DFT results

wurtzite CdTe in P63mc, No. 186, +1% strain along [0001], no Poisson relaxation by r2SCAN (remark: without LO-TO splitting) -> top optical phonon 138 cm⁻¹ [experiment: unstrained CdTe (F-43m): highest zone-centre phonon 141 cm⁻¹ (Raman scattering)]
MnVO4 in Imma, at 300 K by r2SCAN+U -> lattice thermal conductivity (a) 18 W/(m K), lattice thermal conductivity (b) 15 W/(m K), lattice thermal conductivity (c) 4.6 W/(m K)
cubic ZnSe(111)A/cubic ThO2(111), coincidence cell 2 by r2SCAN+rVV10 -> work of separation 1.14 J/m², shortest distance across 2.04 Å, interface dipole 1.01 eV
HfCrSi in Pnma, No. 62 by r2SCAN -> rms displacement along one axis at 298 K (Hf) 0.060 Å, rms displacement along one axis at 298 K (Cr) 0.071 Å, rms displacement along one axis at 298 K (Si) 0.068 Å
MgAl2S4 in R-3m, No. 166 by r2SCAN+rVV10 -> bulk modulus 43 GPa
Rb2NpO2Cl4 in C2/m by r2SCAN+rVV10 shifted to the HSE06 gap -> refractive index at 589 nm (at 41° from c) 1.73, refractive index at 589 nm (at 31° from a) 1.75, refractive index at 589 nm (along b) 1.78
VIr in Cmcm by r2SCAN -> absorption of a small sphere in water (400 to 700 nm) 6.2 μm²/μm³, absorption of a small sphere in water (700 to 1350 nm) 2.0 μm²/μm³
ZrMn4In in F-43m, No. 216, FM configuration by TASK -> net moment 2.10 μB per atom
Fe8Al in I4/mmm, No. 139 by PBEsol -> resistivity at 300 K 19.0 μΩ cm
AuIrF6 in P-1, No. 2 by r2SCAN -> shear modulus 10.7 GPa, Young's modulus 28.6 GPa, Poisson ratio 0.34, density 7.34 g/cm³, hydrostatic bulk modulus 25.9 GPa, universal anisotropy index 5.7
La3Pd8Ag in R3m, No. 160 by r2SCAN -> unscreened plasma energy of free electrons 2.06 eV, least unscreened plasma energy over polarisations 1.79 eV, lowest plasmon 9.67 eV, sunlight absorbed by an opaque piece 45 %, daylight through a 10 nm film 23 %, width of hyperbolic range 0.00 eV
Cs3La3ZrSe8 in R-3m by r2SCAN+rVV10 -> distance to the next valence band 0.00 eV
Sc6IrGa3 in P21/m, No. 11 by r2SCAN -> states at the Fermi level per eV per atom of its element (Sc 3d) 0.62, states at the Fermi level per eV per atom of its element (Ir 5d) 0.22, states at the Fermi level per eV per atom of its element (Ga 4s) 0.027, states at the Fermi level per eV per atom of its element (Ga 4p) 0.22
Zn0.5Cu0.5WO4 in P2/c, No. 13, randomly substituted solid solution by r2SCAN (remark: The cell didn't keep the structure that is given, since it was strained by 5%, so its values are those of a distorted form) -> mean lengths of the given structures bonds (Zn–O) 2.13 Å, mean lengths of the given structures bonds (Cu–O) 2.09 Å
Sr2AgAs in Amm2, No. 38 by r2SCAN+rVV10 -> colour CIELAB (L*) 69, colour CIELAB (a*) 4, colour CIELAB (b*) 6, colour CIELAB (C*) 8
BiAsO4 in P21/c, No. 14, V_As defect by r2SCAN with HSE06 band edges -> transition level above valence band (-1/-5) 2.34 eV, transition level below conduction band (-1/-5) 2.48 eV